Computed values

Task: estimate the r²SCAN result for Pb9As4S15 (space group R3m).
Answer: r2SCAN gap without the coupling 1.85 eV
In the lab, Pb9As4S15 (R3m) shows a band gap of 1.59 eV (gratonite, powder, diffuse reflectance spectroscopy).